Simulation summary

- Pt3B2 (P63/mmc), non-spin-polarized: r2SCAN heat of formation -0.19 eV atom⁻¹
- Be4ZnS5 (Imm2): HSE06 heat of formation -1.13 eV atom⁻¹
- GeZnO2 (P3m1): vdW-DF-C09 heat of formation -1.18 eV atom⁻¹
- TiMoRe2 (Fm-3m): PBE heat of formation -0.28 eV atom⁻¹
- Fe5O5F3 (P1): r²SCAN+U heat of formation -1.89 eV atom⁻¹
- RuAgPt2 (P3m1): vdW-DF2 heat of formation 0.14 eV atom⁻¹
- SrRh2Sb2 (I4/mmm): r²SCAN+rVV10 heat of formation -0.74 eV atom⁻¹
- In2Au (Fm-3m): r2SCAN heat of formation -0.31 eV atom⁻¹; vs lab value: formation enthalpy = -18 kcal/mol (298.15 K)
- TcLi2O3 (C2/m): r2SCAN heat of formation -2.02 eV atom⁻¹
- NaLiAg2S2 (P-4m2): r²SCAN+rVV10 heat of formation -0.70 eV atom⁻¹
- L12 Pt3V: PBE heat of formation -0.43 eV atom⁻¹; vs lab value: Pt3V (I4/mmm): formation enthalpy = -110 kJ/mol (direct synthesis calorimetry at 1473 K)
- thortveitite-type Cd2As2O7: r2SCAN heat of formation -1.42 eV atom⁻¹
- CrCs2F6 (I4/mmm): r²SCAN+rVV10 heat of formation -3.08 eV atom⁻¹
- TiHfF6 (R-3): r²SCAN+rVV10 heat of formation -3.73 eV atom⁻¹
- orthorhombic VInO4: r²SCAN+rVV10 heat of formation -2.31 eV atom⁻¹
- Ag2Pd15Ba2 (R-3m): r2SCAN heat of formation -0.23 eV atom⁻¹
- SeO2 (Pna21): r²SCAN+rVV10 heat of formation -0.72 eV atom⁻¹; vs lab value: SeO2 (P42/mbc): formation enthalpy = -56.33 kcal/mol (298 K)
- ThBi2O3S2 (P4/nmm): r²SCAN+rVV10 heat of formation -2.07 eV atom⁻¹
- GeIn (Pm-3m): PBE heat of formation 0.22 eV atom⁻¹
- FeCaK2O4 (I-4): r²SCAN+rVV10 heat of formation -2.02 eV atom⁻¹
- AlN (Fm-3m): SCAN (remark: doubtful: it includes the strain energy of another functional's geometry) heat of formation -1.55 eV atom⁻¹; vs lab value: AlN (P63mc): formation enthalpy = -76.47 kcal/mol (single crystal, 298.15 K, direct nitridation calorimetry)
- AuAgYb2Sb2 (P3m1), non-spin-polarized: r2SCAN heat of formation -0.84 eV atom⁻¹
- CrTi2O4 (Fd-3m): r2SCAN heat of formation -2.71 eV atom⁻¹
- Al4PAs3 (R3m): PBE+D3 heat of formation -0.54 eV atom⁻¹
- RbKV2H6 (P-6m2): r²SCAN+rVV10 heat of formation -0.34 eV atom⁻¹
- Al2V4TiC3 (R-3m): r2SCAN heat of formation -0.67 eV atom⁻¹
- SnI2 (Cmcm): optB86b-vdW heat of formation -0.48 eV atom⁻¹; vs lab value: SnI2 (C2/m): formation enthalpy = -143.9 kJ/mol (298.15 K)
- NbO2Br (Cmcm): r²SCAN+rVV10 heat of formation -2.37 eV atom⁻¹
- Al2Tc3MoB4 (Pmm2): r2SCAN heat of formation -0.31 eV atom⁻¹
- Cu2CsCl3 (Cmcm): r2SCAN heat of formation -1.17 eV atom⁻¹
- Al3BO6 (Pmn21): HSE06 heat of formation -2.95 eV atom⁻¹
- Pd6Si2P (P-62m): r2SCAN heat of formation -0.61 eV atom⁻¹